Computed values

At the r2SCAN level, CaAg3In2 [#12] shows a C44 of 21.9 GPa, a C55 of 22.4 GPa, a C66 of 24.9 GPa, a C15 of 0.5 GPa, a C25 of -14.4 GPa and a C35 of 15.3 GPa.
According to r2SCAN+rVV10, C2H5CdN3O5S [#2] has a C24 of 6.1 GPa, a C25 of -1.9 GPa, a C26 of 0.6 GPa, a C34 of 1.0 GPa, a C35 of -5.0 GPa and a C36 of -8.1 GPa.
According to r2SCAN+rVV10, WMoS4 [#164] has a C11 of 244 GPa, a C12 of 60.1 GPa, a C13 of 10.2 GPa, a C33 of 49.3 GPa, a C44 of 15.6 GPa and a C14 of 0.0 GPa.
According to r2SCAN, LuNi2B2C [#139] has a C11 of 305 GPa, a C12 of 173 GPa, a C13 of 135 GPa, a C33 of 337 GPa, a C44 of 61.8 GPa and a C66 of 155 GPa. In the lab, it shows a C11 of 293.9 GPa (77 K, ultrasonic phase method), a C12 of 163.4 GPa (77 K, ultrasonic phase method), a C33 of 306.8 GPa (77 K, ultrasonic phase method), a C44 of 59.7 GPa (77 K, ultrasonic phase method) and a C66 of 157.1 GPa (77 K, ultrasonic phase method).
At the r2SCAN+U+rVV10 level, RbVBr3 [P63/mmc] shows a C11 of 39.6 GPa, a C12 of 13.1 GPa, a C13 of 8.9 GPa, a C33 of 43.8 GPa and a C44 of -0.2 GPa.
According to r2SCAN, LaTa4Ge2 [#65] has a C11 of 220 GPa, a C12 of 101 GPa, a C13 of 138 GPa, a C22 of 239 GPa, a C23 of 77.3 GPa and a C33 of 177 GPa.
At the r2SCAN+rVV10 level, CdBiSb [#1] shows a C45 of 3.4 GPa, a C46 of 3.3 GPa and a C56 of 9.1 GPa.
At the r2SCAN+rVV10 level, C17H14CoN2O4 [P-1] shows a C45 of -0.2 GPa, a C46 of -0.1 GPa and a C56 of 0.9 GPa.
At the r2SCAN level, La4AuZn3 [#123] shows a C11 of 81.6 GPa, a C12 of 41.7 GPa, a C13 of 41.3 GPa, a C33 of 75.9 GPa, a C44 of 30.4 GPa and a C66 of 33.7 GPa.
According to r2SCAN, Ti4Mo2C3P3 [#15] has a C46 of -0.3 GPa.
At the r2SCAN level, grossite (CaAl4O7) shows a C11 of 188 GPa, a C12 of 80.3 GPa, a C13 of 88.6 GPa, a C22 of 212 GPa, a C23 of 78.9 GPa and a C33 of 215 GPa.
At the r2SCAN level, TiMoSb4 [#8] shows a C11 of 223 GPa, a C12 of 55.9 GPa, a C13 of 37.8 GPa, a C22 of 152 GPa, a C23 of 64.4 GPa and a C33 of 179 GPa.
At the r2SCAN level, BaPd2Ga5 [#71] shows a C11 of 118 GPa, a C12 of 55.3 GPa, a C13 of 30.6 GPa, a C22 of 130 GPa, a C23 of 44.1 GPa and a C33 of 108 GPa.
At the r2SCAN level, monoclinic Cr3S4 shows a C46 of 0.8 GPa.
According to r2SCAN, La2Y3Pd2 [#12] has a C11 of 78.0 GPa, a C12 of 32.5 GPa, a C13 of 38.4 GPa, a C22 of 74.7 GPa, a C23 of 33.2 GPa and a C33 of 68.3 GPa.
According to r2SCAN, Sc7As2Te2 [Imm2] has a C11 of 148 GPa, a C12 of 59.5 GPa, a C13 of 48.6 GPa, a C22 of 116 GPa, a C23 of 46.0 GPa and a C33 of 144 GPa.